{"compound": "InGaSiF₆", "space_group": "#156", "method": "r2SCAN", "mean atomic volume [A^3/atom]": 15.4}
{"compound": "Be₂B", "space_group": "#140", "method": "r2SCAN", "mean atomic volume [A^3/atom]": 7.2, "experiment": "Be2B (Fm-3m): volume 8.49 Å³/atom (diffraction)"}
{"compound": "Mg2Zr3TaN6", "space_group": "C2/m", "method": "r2SCAN", "mean atomic volume [A^3/atom]": 11.2}
{"compound": "K₂PuO₄(O₂)", "space_group": "#12", "method": "r2SCAN", "mean atomic volume [A^3/atom]": 18.6}